{"compound": "BiAsS3", "space_group": "Pnma, no. 62", "system": "(010)-oriented surface, 5.7 Å film", "method": "GGA-PBEsol", "calculated Eg^dir [eV]": 1.097}
{"compound": "Sc2CuAgO4", "space_group": "C2/m, no. 12", "system": "at 3 GPa", "method": "HSE06", "calculated Eg^dir [eV]": 3.810}
{"compound": "BaTeF6", "space_group": "C2/m, no. 12", "system": "on the lattice of SrTeF6", "method": "DD-RSH-CAM", "remark": "doubtful: a control may not isolate what it is meant to, or may not be quite as described", "calculated Eg^dir [eV]": 8.333}
{"compound": "magnesium hexafluorotitanate (MgTiF6)", "space_group": "R-3, no. 148", "method": "LDA", "calculated Eg^dir [eV]": 5.002}
{"compound": "MgZnO2", "space_group": "R3m, no. 160", "system": "at 2.5 GPa", "method": "DD-RSH-CAM", "calculated Eg^dir [eV]": 5.098, "experimental value": "MgZnO2 (alloy, P63mc): band gap = 4.5 eV (film)"}
{"compound": "SnGeSe4", "space_group": "C2", "system": "-3% uniaxial strain along [100], other dimensions held", "method": "MS2", "calculated Eg^dir [eV]": 1.941}
{"compound": "Mg3Zn5O8", "space_group": "P3m1, no. 156", "method": "GW (G0W0@HSE06)", "calculated Eg^dir [eV]": 3.832}
{"compound": "Sr3Sb2O8", "space_group": "R-3m, no. 166", "system": "-2% biaxial strain in the (0001) plane", "method": "evGW@r2SCAN", "calculated Eg^dir [eV]": 5.697}
{"compound": "m-lanthanum niobate", "system": "-1.2% biaxial strain in the (001) plane", "method": "r²SCAN", "calculated Eg^dir [eV]": 4.354, "experimental value": "unstrained LaNbO4 (monoclinic fergusonite, C2/c): band gap = 4.35 eV (powder, UV-vis diffuse reflectance)"}
{"compound": "Si6GeC5", "space_group": "P31m, no. 157", "system": "+4.5% shear strain between [1-100] and [0001]", "method": "B1WC", "calculated Eg^dir [eV]": 2.257}
{"compound": "ScIn2AlN4", "space_group": "R3m", "method": "rev-vdW-DF2", "calculated Eg^dir [eV]": 1.570}
{"compound": "Hg3TeS2", "space_group": "C2, no. 5", "method": "DD-r2SCANH", "calculated Eg^dir [eV]": 2.196}
{"compound": "Mo3WO12", "space_group": "Cm, no. 8", "method": "HSE06", "calculated Eg^dir [eV]": 2.979}
{"compound": "NaScS2", "space_group": "R-3m, no. 166", "system": "-3% uniaxial strain along [11-20]", "method": "HSE06", "calculated Eg^dir [eV]": 3.399}
{"compound": "B3 beryllium selenide", "system": "-1.2% biaxial strain in the (111) plane", "method": "HSE06", "calculated Eg^dir [eV]": 5.530, "ΔE vs. the undeformed cell [meV per atom]": 3.206, "direction-averaged in-plane stress σip (positive for tension) [GPa]": -2.480, "experimental value": "unstrained BeSe (zincblende, F-43m): smallest direct gap = 5.5 eV (direct gap at zone centre)"}
{"compound": "Ag2SnCl6", "space_group": "R-3, no. 148", "system": "-1% biaxial strain in the (0001) plane", "method": "HSE06+D3(BJ)", "calculated Eg^dir [eV]": 3.323}
{"compound": "CaLaAgSe3", "space_group": "P21/m, no. 11", "method": "r²SCAN", "calculated Eg^dir [eV]": 1.512}
{"compound": "cobalt trichloride (CoCl3)", "space_group": "P-31m, no. 162", "method": "r2SCAN+rVV10", "remark": "doubtful: two programs disagree under rev-vdW-DF2", "calculated Eg^dir [eV]": 1.694}
{"compound": "Ag3Hg2In3Se8", "space_group": "P-4, no. 81", "method": "HSE06", "calculated Eg^dir [eV]": 0.631}
{"compound": "RbKCa2As2", "space_group": "P4mm, no. 99", "system": "on the lattice of RbKCa2P2", "method": "WC", "calculated Eg^dir [eV]": 1.758}
{"compound": "KGeSb", "space_group": "P63mc, no. 186", "method": "HSE06", "calculated Eg^dir [eV]": 0.781}
{"compound": "BaSrCu2P2", "space_group": "P-3m1, no. 164", "method": "HSE06", "remark": "doubtful", "calculated Eg^dir [eV]": 1.004}
{"compound": "In2TeS", "space_group": "Pmn21, no. 31", "system": "+2% uniaxial strain along [001]", "method": "r2SCAN+D4", "calculated Eg^dir [eV]": 1.572}
{"compound": "YAlO2S", "space_group": "P4mm", "method": "LAK", "calculated Eg^dir [eV]": 4.223}
{"compound": "C12H18Cd2Cl4N6S2", "space_group": "P-1, no. 2", "method": "rVV10", "calculated Eg^dir [eV]": 3.019}
{"compound": "PbSnS3", "space_group": "C2/m, no. 12", "system": "on the lattice of BaSnS3", "method": "AM05", "calculated Eg^dir [eV]": 0.496, "experimental value": "unstrained PbSnS3 (orthorhombic, Pnma): band gap = 1.05 eV"}
{"compound": "elpasolite Cs2LiLaI6", "method": "HSE12s", "calculated Eg^dir [eV]": 4.081}
{"compound": "B2NP", "space_group": "P3m1, no. 156", "system": "+3% biaxial strain in the (10-10) plane, other dimensions held", "method": "HSEsol", "calculated Eg^dir [eV]": 1.419, "ΔE vs. the undeformed cell [meV per atom]": 29.46, "direction-averaged in-plane stress σip (positive for tension) [GPa]": 17.44}
{"compound": "chalcopyrite cadmium silicon arsenide", "space_group": "I-42d, no. 122", "system": "+2% uniaxial strain along [001], other dimensions held", "method": "GGA-PBEsol", "calculated Eg^dir [eV]": 0.496, "experimental value": "unstrained CdSiAs2 (chalcopyrite, I-42d): band gap = 1.6 eV (298 K)"}
{"compound": "monoclinic benzene (C6H6)", "space_group": "P21/c, no. 14", "system": "at 1.5 GPa", "method": "rVV10", "calculated Eg^dir [eV]": 4.036}
{"compound": "barium hexafluoronickelate(IV) (BaNiF6)", "space_group": "R-3m, no. 166", "system": "(11-20)-oriented surface, 3.7 Å film", "method": "HISS+SOC", "calculated Eg^dir [eV]": 5.146}
{"compound": "CdZnSSe", "space_group": "Pmm2", "method": "evGW@r2SCAN", "calculated Eg^dir [eV]": 2.367, "experimental value": "Cd0.5Zn0.5S0.5Se0.5 (wurtzite, P63mc): band gap = 2.45 eV (film, 300 K, optical transmission)"}